Calculated properties

compound, symmetry, case, experimental value, method, remark, result
ZnGaInO4, R3m, "ε_[0001] = -1%, uniaxial", "unstrained ZnGaInO4 (R-3m): band gap = 3.27 eV (powder, optical gap)", GGA-PBEsol, -, calculated E_g^dir 1.205 eV
CsCl-type SrO, -, at 5 GPa, "SrO (NaCl type, Fm-3m) at ambient pressure: smallest direct gap = 5.79 eV (single crystal, 2 K, direct gap at X point)", r2SCANh, -, calculated E_g^dir 4.118 eV
Se, C222_1, "ε_[100] = -0.5%, uniaxial", unstrained Se (P3221): smallest direct gap = 1.95 eV (at an unstated temperature), evGW0@r2SCAN, -, calculated E_g^dir 2.183 eV
As5P, -, "2D slab, +3% in-plane biaxial strain", -, GGA-PBEsol, -, calculated E_g^dir 0.272 eV
GaCu2ScO4, P-3m1, at 8 GPa, -, DD-RSH-CAM, -, calculated E_g^dir 4.605 eV
In2HfBr2I4, C2/m, -, -, HSE, -, calculated E_g^dir 2.940 eV; directional harmonic mean hole mass ⟨1/m_h*⟩⁻¹ 0.813 m0
Al3InP2As2, R3m, "(11-20) surface, 4.0 Å thick", -, HSE, -, calculated E_g^dir 2.872 eV
PbRhTa, F-43m, -, -, QSGW, -, calculated E_g^dir 2.001 eV
MgZn5O6, C222, -, -, BEEF-vdW, -, calculated E_g^dir 1.333 eV
Cd4SnS3Se2, Imm2, on the lattice of Pb4SnS3Se2, -, HISS, doubtful, calculated E_g^dir 2.069 eV
CaN2Cl2, C2/m, +2.4% biaxial strain in the (001) plane, -, evGW@r2SCAN, -, calculated E_g^dir 10.94 eV
PbLiRbF6, P312, -, -, HSE, -, calculated E_g^dir 5.808 eV
ZnPbS2, Pmn2_1, at 4 GPa, -, HSEsol, -, calculated E_g^dir 2.137 eV
Li2HPS4, P1, "-3% uniaxial strain along [100], other dimensions held", -, r2SCANh, -, calculated E_g^dir 3.708 eV
CaC2, I4/mmm, biaxially strained by +1.5% in the (001) plane, -, B3LYP, -, calculated E_g^dir 4.307 eV
GaSiO3, P-31m, "(10-11) surface, 10.1 Å film", -, HSEsol, -, calculated E_g^dir 4.708 eV